| formula | symmetry | system | method | remark | result | measured |
|---|---|---|---|---|---|---|
| K2Sn2Si2O7 | P-3m1 | - | r²SCAN | - | K c-axis RMS displacement at 298 K 0.121 Å; rms vibrational amplitude of potassium in a direction perpendicular to c at 298 K 0.123 Å; Sn c-axis RMS displacement at 298 K 0.086 Å; rms vibrational amplitude of tin in a direction perpendicular to c at 298 K 0.089 Å; Si c-axis RMS displacement at 298 K 0.088 Å; rms vibrational amplitude of silicon in a direction perpendicular to c at 298 K 0.073 Å | - |
| V2GeN | P63/mmc | - | r²SCAN | - | V–N nearest-neighbor distance 2.02 Å; V–Ge nearest-neighbor distance 2.65 Å | - |
| K3TeF | Pm-3m | - | r²SCAN | - | ε_s 8.0 | - |
| Sn4Si9C | Cm | uniaxially strained by -1.6% along [001] | r²SCAN | - | longest C bond length in the first coordination shell 2.176 Å; mean transverse strain ε_trans 0.324 % | - |
| ZnCd4S2Se3 | R3m | biaxially strained by -2% in the (0001) plane | PET-OMAD-S (machine-learned potential) | - | lowest zone-center optical phonon frequency (negative if imaginary) 24.41 cm⁻¹ | - |
| Y3Pt2AgIn3 | P-62m | - | r²SCAN | - | volume-normalised absorption cross-section of a small spherical particle in water over 400–700 nm 16 μm²/μm³; volume-normalised absorption cross-section of a small spherical particle in water over 700–1350 nm 4.6 μm²/μm³ | - |
| V2CoGa | P4/mmm | - | r²SCAN | - | volume-normalised absorption cross-section of a small spherical particle in water over 400–700 nm 12 μm²/μm³; volume-normalised absorption cross-section of a small spherical particle in water over 700–1350 nm 4.7 μm²/μm³ | - |
| Rh2Co3 | I4/mmm | under an applied pressure of 6 GPa | PBEsol | - | relative volume change -2.302 % | - |
| Cs2VPoSe2 | C2/m | - | r2SCAN+rVV10 | - | number of electrons in occupied 5p states per Cs atom 6.0; centre of gravity of the occupied Cs 5p states with respect to the top of the valence band -8.64 eV; number of electrons in occupied 3d states per V atom 3.8; centre of gravity of the occupied V 3d states with respect to the top of the valence band -1.89 eV; number of electrons in occupied 6p states per Po atom 4.8; centre of gravity of the occupied Po 6p states with respect to the top of the valence band -1.30 eV | - |
| ZnGa4As4S | R3m | interstitial H atom (H_i) | r2SCAN with HSE06 band edges | - | transition level (+1/-1) above E_v 0.70 eV; transition level (+1/-1) below E_c 0.72 eV | - |
| Cd4Te2SeS | I-42m | holes | HSE06 with spin–orbit coupling | - | 600 K Seebeck coefficient when doped to 1e+18 carriers per cubic centimeter 545 μV/K; 600 K Seebeck coefficient when doped to 1e+19 carriers per cubic centimeter 353 μV/K; 600 K Seebeck coefficient when doped to 1e+20 carriers per cubic centimeter 193 μV/K; 600 K Seebeck coefficient when doped to 1e+21 carriers per cubic centimeter 84 μV/K | - |
| AlBiS2 | R-3m | (11-20) face, 7.0 Å thin film | r²SCAN | - | valence band maximum below the vacuum level 4.76 eV | - |
| MgNi2V2O8 | Cmce | (130) face | r²SCAN | - | surface energy 1.08 J/m^2 | - |
| Co3In6Te | I4/mmm | (310) face | PET-MAD, on structures that it relaxed and DFT didn't | on (310), C next to Co, O to In | dissociative adsorption barrier of gas-phase CO2 (MLIP, on MLIP-relaxed structures) 0.43 eV; dissociation barrier of adsorbed CO2 (MLIP, on MLIP-relaxed structures) 0.74 eV; CO2 dissociation TS energy from a machine-learning potential on structures it optimized 0.43 eV; co-adsorption energy of neighbouring CO2 fragments from a machine-learning interatomic potential at its own optimised geometries -0.18 eV | - |
| BaSrIn4 | P-6m2 | - | r²SCAN | - | ε″ (interband, 3 eV) 12; ε″ (interband, 5 eV) 3.1 | - |
| Gd2MoO3(SeO3)3 | P-1 | at 300 K | r²SCAN | - | κ_ph 3.4 W m⁻¹ K⁻¹; isotopically pure κ_ph 3.4 W m⁻¹ K⁻¹; κ_L at 100 nm grain size 2.3 W m⁻¹ K⁻¹; phonon thermal diffusivity D_ph 1.4 mm²/s; ρc_v 2.33 MJ/(m³ K); heat-capacity-weighted anharmonic linewidth (% of frequency) 1.6 | - |
| MnSbTe4 | C2/m | - | r2SCAN+rVV10 | - | magnetization M 0.49 Bohr magnetons per atom | - |
| RbBaPbF5 | Cc | - | r2SCAN+U | - | magnetization M 0.00 Bohr magnetons per atom | - |
| ZnGa2SiAs4 | I-42m | - | HSE06 with spin–orbit coupling | - | undoped electrical conductivity over relaxation time at 900 K 0.00033 ×10¹⁸ per Ω m s | - |
| C10H12Br10S8 | P-1 | - | r2SCAN+rVV10 | - | average volume per atom 17.9 Å3/atom | volume 18.07 Å³/atom (150 K, diffraction) |
| KNbS4 | C2/c | - | r2SCAN+rVV10 | - | shear modulus 10.4 GPa; Young's modulus E 25.5 GPa; Poisson ratio (ν) 0.23; crystal density 2.76 g cm⁻³; hydrostatic bulk modulus 11.6 GPa; universal anisotropy index A^U 4.5 | - |
| Np2ClF5 | Immm | - | r²SCAN | - | E_f -3.90 eV atom⁻¹ | - |
| RbBa2P5O15 | Pc | - | HSE06 | - | calculated direct gap E_g^dir 7.18 eV; calculated band-gap energy (incl. SOC) 7.14 eV | - |
| Sb2OTe2 | C2/m | holes | HSE06 with spin–orbit coupling | - | (S²σ/τ)_max at T = 300 K 17 ×10¹⁰ W/(m K² s); (S²σ/τ)_max at T = 600 K 31 ×10¹⁰ W/(m K² s); (S²σ/τ)_max at T = 900 K 37 ×10¹⁰ W/(m K² s) | - |
| Tl3LaO6 | P21/m | - | r²SCAN | - | Bader partial charge averaged over Tl sites 1.58 e; Bader partial charge averaged over La sites 2.12 e; Bader partial charge averaged over O sites -1.14 e | - |
| C6H18FeHgN4Sb2Se5 | P-1 | - | r2SCAN+rVV10 | - | bulk modulus B_0 18 GPa | - |
| La2Pt4ZnAl3 | P-4m2 | - | r²SCAN | - | E_f -1.11 eV atom⁻¹ | - |
| PtAg8 | I4/mmm | - | the RPA on the volume (on r2SCAN's orbitals) | - | RPA atomic volume 16.65 Å3/atom | - |
| C5H6BiCl4N | Cc | - | r2SCAN+rVV10 | - | Bader partial charge averaged over N sites -1.34 e; Bader partial charge averaged over H sites 0.20 e; Bader partial charge averaged over Bi sites 1.73 e; Bader partial charge averaged over C sites 0.19 e; Bader partial charge averaged over Cl sites -0.64 e | - |
| Ga2In2Te5Se | P1 | - | PET-OMat-S (machine-learned potential) | - | G_Hill 12.63 GPa; Hill Young's modulus E_H 31.10 GPa; VRH Poisson's ratio 0.232; polycrystalline longitudinal sound velocity 2.627 km/s; transverse elastic wave velocity in the polycrystal 1.552 km/s; Θ_D (elastic) 157.4 K | - |
| Sc4InGaC2 | P-6m2 | - | r²SCAN | - | centre of gravity of the occupied Ga 4s states with respect to the Fermi energy -5.34 eV; number of electrons in occupied 4p states per Ga atom 2.3; centre of gravity of the occupied Ga 4p states with respect to the Fermi energy -1.45 eV; number of electrons in occupied 2p states per C atom 3.5; centre of gravity of the occupied C 2p states with respect to the Fermi energy -1.88 eV | - |
| Ni7Pd | P-6m2 | - | r²SCAN | - | E_f 0.08 eV atom⁻¹ | - |